Simulation summary

DFT (PBE) gives intermetallic CeRh4In3 (P4/mmm, #123) a largest atomic magnetic moment of 0.21 Bohr magnetons, a volume magnetization μ_0M of 0.02 T, an absolute value of the spin polarization at E_F of 41 % and an energy of the lowest non-ferromagnetic order relative to the ferromagnetic state of 1 meV per magnetic atom. DFT (PBE) gives USeS (Pnma, #62) a largest atomic magnetic moment of 1.88 Bohr magnetons, a volume magnetization μ_0M of 0.36 T, an absolute value of the spin polarization at E_F of 100 % and an energy of the lowest non-ferromagnetic order relative to the ferromagnetic state of 34 meV per magnetic atom. Measurements on it find a saturation moment per atom of 0.3633 μB (2 K, SQUID magnetometry). DFT (r2SCAN) predicts that manganese iridium beryllium silicide (MnIrBeSi) (F-43m, #216) has a largest atomic magnetic moment of 3.50 Bohr magnetons, a volume magnetization μ_0M of 0.94 T, an absolute value of the spin polarization at E_F of 92 % and an energy of the lowest non-ferromagnetic order relative to the ferromagnetic state of 168.2 meV per magnetic atom. r2SCAN+U predicts that barium cobalt oxide (Ba2Co2O5) (Pmn21, #31) has a largest atomic magnetic moment of 2.65 Bohr magnetons, a volume magnetization μ_0M of 0.00 T and an energy of the lowest non-ferromagnetic order relative to the ferromagnetic state of -169 meV per magnetic atom. DFT (r2SCAN) predicts that sodium iron oxide (Na2Fe3O6) (C2/m, #12) has a largest atomic magnetic moment of 3.82 Bohr magnetons and a volume magnetization μ_0M of 0.00 T. DFT (PBE) gives BaMg2FeTe4I (I4/mcm) a largest atomic magnetic moment of 3.18 Bohr magnetons, a volume magnetization μ_0M of 0.00 T and an energy of the lowest non-ferromagnetic order relative to the ferromagnetic state of -182 meV per magnetic atom. DFT (r2SCAN) gives intermetallic LiYb2MgSn2 (P-6m2, #187) a largest atomic magnetic moment of 0.27 Bohr magnetons, a volume magnetization μ_0M of 0.00 T, an absolute value of the spin polarization at E_F of 0.0 % and an energy of the lowest non-ferromagnetic order relative to the ferromagnetic state of -1 meV per magnetic atom. r2SCAN+rVV10 gives rhenium chloride (ReCl5) (C2/c, #15) a largest atomic magnetic moment of 1.09 Bohr magnetons, a volume magnetization μ_0M of 0.00 T and an energy of the lowest non-ferromagnetic order relative to the ferromagnetic state of -3 meV per magnetic atom. DFT (r2SCAN) predicts that lead palladium oxide (PbPd3O6) (Cmmm, #65) (remark: the magnetic order is undecided) has a largest atomic magnetic moment of 0.08 Bohr magnetons, a volume magnetization μ_0M of 0.05 T, an absolute value of the spin polarization at E_F of 14 % and an energy of the lowest non-ferromagnetic order relative to the ferromagnetic state of 1 meV per magnetic atom. DFT (r2SCAN) gives MnRhAs (P4/nmm) a largest atomic magnetic moment of 3.80 Bohr magnetons, a volume magnetization μ_0M of 0.90 T, an absolute value of the spin polarization at E_F of 1 % and an energy of the lowest non-ferromagnetic order relative to the ferromagnetic state of 22 meV per magnetic atom. Experimentally, MnRhAs (P-62m) has an ordered moment of 3.55 μB (for Mn, roughly, at 6 K, by neutron diffraction). DFT (r2SCAN) predicts that gadolinium rhenium oxide (Gd2ReO5) (P4/n, #85) has a largest atomic magnetic moment of 6.85 Bohr magnetons, a volume magnetization μ_0M of 0.00 T and an energy of the lowest non-ferromagnetic order relative to the ferromagnetic state of -2 meV per magnetic atom. DFT (PBE) gives silver copper manganese oxide (Ag2CuMnO4) (C2/m, #12) a largest atomic magnetic moment of 2.39 Bohr magnetons, a volume magnetization μ_0M of 0.00 T and an energy of the lowest non-ferromagnetic order relative to the ferromagnetic state of -2 meV per magnetic atom. DFT (r2SCAN) predicts that ThReBN (P4/nmm, #129) (remark: the magnetic order is undecided) has a largest atomic magnetic moment of 0.24 Bohr magnetons, a volume magnetization μ_0M of 0.08 T, an absolute value of the spin polarization at E_F of 8 % and an energy of the lowest non-ferromagnetic order relative to the ferromagnetic state of -1 meV per magnetic atom. DFT (r2SCAN) gives titanium oxide (Ti5O8) (F-43m, #216) (remark: the magnetic order is undecided) a largest atomic magnetic moment of 0.55 Bohr magnetons, a volume magnetization μ_0M of 0.23 T, an absolute value of the spin polarization at E_F of 43 % and an energy of the lowest non-ferromagnetic order relative to the ferromagnetic state of 4 meV per magnetic atom. DFT (r2SCAN) predicts that CuCrO(PO4) (C2/c) has a largest atomic magnetic moment of 2.40 Bohr magnetons, a volume magnetization μ_0M of 0.27 T and an energy of the lowest non-ferromagnetic order relative to the ferromagnetic state of -43 meV per magnetic atom. DFT (r2SCAN) predicts that U5C2OS2 (R3m, #160) (remark: the magnetic order is undecided) has a largest atomic magnetic moment of 2.06 Bohr magnetons, a volume magnetization μ_0M of 0.46 T, an absolute value of the spin polarization at E_F of 45 % and an energy of the lowest non-ferromagnetic order relative to the ferromagnetic state of -10 meV per magnetic atom. r2SCAN+U predicts that CsCrF4 (P4/mmm) has a largest atomic magnetic moment of 2.37 Bohr magnetons, a volume magnetization μ_0M of 0.00 T and an energy of the lowest non-ferromagnetic order relative to the ferromagnetic state of -29 meV per magnetic atom. DFT (r2SCAN) predicts that manganese iridium beryllium germanide (Mn3Ir3BeGe2) (P-62m, #189) has a largest atomic magnetic moment of 3.82 Bohr magnetons, a volume magnetization μ_0M of 1.22 T, an absolute value of the spin polarization at E_F of 39 % and an energy of the lowest non-ferromagnetic order relative to the ferromagnetic state of 63 meV per magnetic atom. DFT (r2SCAN) gives scandium manganese hydride (ScMn2H4) (I41/a, #88) a largest atomic magnetic moment of 3.02 Bohr magnetons, a volume magnetization μ_0M of 0.00 T, an absolute value of the spin polarization at E_F of 0.0 % and an energy of the lowest non-ferromagnetic order relative to the ferromagnetic state of -33 meV per magnetic atom. DFT (r2SCAN) gives LiEuBi (Pnma) a largest atomic magnetic moment of 6.93 Bohr magnetons, a volume magnetization μ_0M of 0.98 T, an absolute value of the spin polarization at E_F of 100 % and an energy of the lowest non-ferromagnetic order relative to the ferromagnetic state of 5 meV per magnetic atom. r2SCAN+rVV10 gives scandium chromium nitride (ScCrN2) (C2/m, #12) a largest atomic magnetic moment of 2.35 Bohr magnetons, a volume magnetization μ_0M of 0.00 T and an energy of the lowest non-ferromagnetic order relative to the ferromagnetic state of -131 meV per magnetic atom. DFT (r2SCAN) gives chromium vanadium oxide (CrV2O5) (C2/c, #15) a largest atomic magnetic moment of 2.48 Bohr magnetons and an absolute value of the spin polarization at E_F of 100 %. DFT (r2SCAN) gives NaFe3O2N2 (P21, #4) a largest atomic magnetic moment of 3.42 Bohr magnetons, a volume magnetization μ_0M of 0.00 T and an energy of the lowest non-ferromagnetic order relative to the ferromagnetic state of -627 meV per magnetic atom. DFT (r2SCAN) predicts that chromium zinc carbide (Cr3ZnC) (R-3m, #166) has a largest atomic magnetic moment of 2.23 Bohr magnetons, a volume magnetization μ_0M of 0.00 T, an absolute value of the spin polarization at E_F of 0.0 % and an energy of the lowest non-ferromagnetic order relative to the ferromagnetic state of -118.1 meV per magnetic atom. r2SCAN+rVV10 gives ordered W0.5Mo0.5Cl3 (P1, #1) a largest atomic magnetic moment of 1.37 Bohr magnetons and a volume magnetization μ_0M of 0.00 T. DFT (r2SCAN) predicts that potassium ruthenium oxide (KRuO3) (R-3c, #167) has a largest atomic magnetic moment of 1.37 Bohr magnetons, a volume magnetization μ_0M of 0.00 T and an energy of the lowest non-ferromagnetic order relative to the ferromagnetic state of -263 meV per magnetic atom. r2SCAN+U+rVV10 predicts that MoOCl3 (P-421m, #113) (remark: the magnetic order is undecided) has a largest atomic magnetic moment of 0.42 Bohr magnetons, a volume magnetization μ_0M of 0.00 T and an energy of the lowest non-ferromagnetic order relative to the ferromagnetic state of 0.0 meV per magnetic atom. DFT (r2SCAN) predicts that CuWO3F2 (Cc, #9) has a largest atomic magnetic moment of 0.74 Bohr magnetons, a volume magnetization μ_0M of 0.00 T and an energy of the lowest non-ferromagnetic order relative to the ferromagnetic state of -6 meV per magnetic atom. DFT (r2SCAN) gives intermetallic GdNi4Cd (F-43m, #216) a largest atomic magnetic moment of 7.09 Bohr magnetons, a volume magnetization μ_0M of 0.85 T and an absolute value of the spin polarization at E_F of 48 %. r2SCAN+U predicts that magnesium chromium vanadium oxide (MgCrVO4) (P4122, #91) has a largest atomic magnetic moment of 2.42 Bohr magnetons, a volume magnetization μ_0M of 0.16 T and an energy of the lowest non-ferromagnetic order relative to the ferromagnetic state of -33 meV per magnetic atom. r2SCAN+rVV10 predicts that CoMnPN3 (Cc) has a largest atomic magnetic moment of 3.53 Bohr magnetons, a volume magnetization μ_0M of 0.00 T and an energy of the lowest non-ferromagnetic order relative to the ferromagnetic state of -326 meV per magnetic atom. DFT (r2SCAN) predicts that calcium yttrium iron oxide (CaYFe3O8) (P1, #1) has a largest atomic magnetic moment of 3.78 Bohr magnetons, a volume magnetization μ_0M of 0.00 T and an energy of the lowest non-ferromagnetic order relative to the ferromagnetic state of -84 meV per magnetic atom.